Simulation summary

* orthorhombic BaBiO2I (space group Cmcm): DFT-r2SCAN rms displacement at 298 K (Ba, a) 0.100 Å, rms displacement at 298 K (Ba, b) 0.113 Å, rms displacement at 298 K (Ba, c) 0.099 Å, rms displacement at 298 K (Bi, a) 0.100 Å, rms displacement at 298 K (Bi, b) 0.105 Å, rms displacement at 298 K (Bi, c) 0.085 Å
* film of TiAl(101) [P4/mmm] on InSbS3(001) [Pnma]: r2SCAN+rVV10 shortest distance across 2.24 Å, interface dipole -0.0214 eV
* orthorhombic Ca4Ni4AlCd (space group Pmmm): DFT-PBEsol volume 19.6 Å³/atom
* cubic ordered Ga0.875Al0.125Sb (space group F-43m), mobile electrons: HSE06 + spin-orbit coupling highest power factor over relaxation time (with a coefficient of at least 100 microvolt per K, 300 K) 8.6 ×10¹⁰ W/(m K² s), highest power factor over relaxation time (with a coefficient of at least 100 microvolt per K, 600 K) 26 ×10¹⁰ W/(m K² s), highest power factor over relaxation time (with a coefficient of at least 100 microvolt per K, 900 K) 69 ×10¹⁰ W/(m K² s)
* monoclinic IrPSe (space group P21/c): r2SCAN + spin-orbit coupling valence spin splitting 0.00 meV, valence spin splitting coefficient α 0.00 eV Å, conduction spin splitting 0.00 meV, conduction spin splitting coefficient α 0.00 eV Å
* tetragonal SrCu4Ag8 (space group I4/mmm): DFT-r2SCAN states at the Fermi level per eV per atom of its element (Sr 4d) 0.43, states at the Fermi level per eV per atom of its element (Cu 3d) 0.093, states at the Fermi level per eV per atom of its element (Ag 4d) 0.038
* Mo0.25W0.75S2/MoTe2 vdW heterojunction: r2SCAN+rVV10 binding energy 17.5 meV/Å², spacing 3.66 Å, interface dipole 0.0769 eV
* rhombohedral ordered Cd0.75Zn0.25Se (space group R3m), external pressure of 3 GPa: DFT-HSE06 lowest optical phonon at the zone centre (negative if imaginary) 26.51 cm⁻¹
* orthorhombic Ir5Rh4 (space group Immm), (001) facet, 11.4 Å slab: DFT-r2SCAN density of states within about 0.2 eV of the Fermi level 1.142 states/eV per atom
* InAl2P2N (space group I-4m2): PET-OMat-S (machine-learned potential) lowest optical phonon at the zone centre (negative if imaginary) 81.42 cm⁻¹
* trigonal Ti3CrGa2C2 (space group P3m1): DFT-r2SCAN calculated band gap 0.00 eV
* film of Cr2AlC(0001) [P63/mmc] on GeO2(10-11) [P3121]: r2SCAN+rVV10 shortest distance across 1.89 Å, interface dipole 0.31 eV
* orthorhombic CaAl2S4 (space group Fddd): DFT-HSE06 calculated band gap 4.59 eV [observed: band gap = 4.63 eV (single crystal, 300 K, optical energy gap)]
* HfIrCuSn (space group I-4m2): DFT-r2SCAN formation energy -0.49 eV/atom
* monoclinic Bi3SeS3 (space group P21/m), mobile electrons: r2SCAN + spin-orbit coupling (remark: The undoped crystal's own electrons and holes change the coefficient by 10 μV/K or more up to 10²¹ per cm³ at 300 K, up to 10²¹ at 600 K and up to 10²¹ at 900 K, and the second set's often at heavier doping and lower temperature too. Those values, of which some even have their sign reversed, hang on the overlap, and on giving electrons and holes the same relaxation time. r2SCAN can close a real gap. HSE06 gives these bands no gap) Seebeck coefficient at 300 K (doping 1e+18 per cm³) -3 μV/K, Seebeck coefficient at 300 K (doping 1e+19 per cm³) -2 μV/K, Seebeck coefficient at 300 K (doping 1e+20 per cm³) -2 μV/K, Seebeck coefficient at 300 K (doping 1e+21 per cm³) 1 μV/K
* La3RhGa3Ge2 (space group P-62m): DFT-r2SCAN volume 22.5 Å³/atom